Simulation summary

With r2SCAN+U, we obtain for K₂NiPdF₆ (C2/m, No. 12) a calculated density of 4.15 g/cm3.
With PBEsol with the coupling to phonons, we obtain for SrLuAu₄ (P4/mmm, No. 123) an electronic specific heat coefficient γ of 7.24 mJ/(mol K²).
Calculations on Cu₂SbS₄ (P3̄m1, No. 164) with r2SCAN yield a computed band-gap energy of 0.0 eV.
Calculations on B1 beryllium oxide with PBE yield a computed smallest valence-to-conduction band gap at the same k-point of 8.433 eV. As measured, BeO (P63mc) has a band gap of 10.59 eV (ground-state structure, not zinc-blende; at Γ).
Calculations on tin dioxide (SnO₂) (P3̄m1, No. 164) with r2SCAN+D3(BJ) yield a computed smallest valence-to-conduction band gap at the same k-point of 2.785 eV. In the lab, SnO2 (P42/mnm) shows a band gap of 3.5 eV (n-type electrode).
With PBE, we obtain for Mn₅FeP₃ (Ama2, No. 40) a calculated density of 6.73 g/cm3, an energy relative to competing phases of 59 meV per atom, a cohesive energy of 4.35 eV atom⁻¹ and a total density of states (TDOS) at EF of 0.70 per eV per atom.
With r2SCAN, we obtain for ordered Ta₀.₅Nb₀.₅N (Pm, No. 6) a d_min(Nb–first shell) of 2.173 Å and a largest Nb–ligand distance in the first coordination shell of 2.184 Å.
Calculations on In₂AlN₃ (P3̄m1, No. 164) (+2.4% uniaxial strain along [0001]) with revPBE yield a hole conductivity effective mass (directional harmonic mean) of 0.684 m0.
With PBE, we obtain for Sc₇BCl₁₂ (R3̄, No. 148) a maximum on-site magnetic moment of 0.16 μB, a μ_0M_s of 0.04 T, a magnitude of the spin polarisation of the Fermi-level density of states of 18 % and a ferromagnetic stabilization energy relative to the lowest competing magnetic order of 1 meV per magnetic atom.
With r2SCAN, we obtain for U₃Fe₂Si₇ (Cmmm, No. 65) a maximum on-site magnetic moment of 2.19 μB and a magnitude of the spin polarisation of the Fermi-level density of states of 20 %.
Calculations on NaSrHg₂Pb₂ (P6̄m2, No. 187) with PBE yield a formation energy from the elements of -0.3 eV atom⁻¹.
With PBEsol, we obtain for L11 NiCu (R3̄m, No. 166) (remark: without LO-TO splitting) a maximum zone-center phonon frequency (no LO-TO splitting) of 296 cm⁻¹.
With HSE06, we obtain for CaSc₂ZrO₆ (R3, No. 146) a computed direct band gap of 6.30 eV.
With HSE06@PBE, we obtain for rutile magnesium fluoride (P4₂/mnm, No. 136) (at 6 GPa) a computed smallest valence-to-conduction band gap at the same k-point of 9.672 eV. In experiments on MgF2 (P42/mnm) at ambient pressure, the band gap is 12.4 eV (reflectance).
Calculations on TaCo2Al (P4/mmm) (on the lattice of TaRu2Al) with PBEsol yield a DOS near EF (about ±0.2 eV) of 0.577 states/eV per atom, an avg. Fermi velocity vF of 2.718 10⁵ m/s, a spin polarisation of the electronic states near the Fermi level of 36.55 %, a largest on-site spin moment of 1.020 μB, an isotropically averaged Drude plasma energy of 3.508 eV and an intraband plasma frequency ωp (E ∥ ab) of 3.565 eV. Experimentally, unstrained TaCo2Al (Fm-3m) has an ordered moment of 0.75 μB (for Co).
With G0W0@r2SCAN, we obtain for K2BaSrAs2 (P-6m2) (start: r²SCAN) a G0W0-corrected r2SCAN minimum direct band gap of 1.51 eV and a difference between the direct and fundamental band gaps (G0W0 from r2SCAN) of 0.00 eV.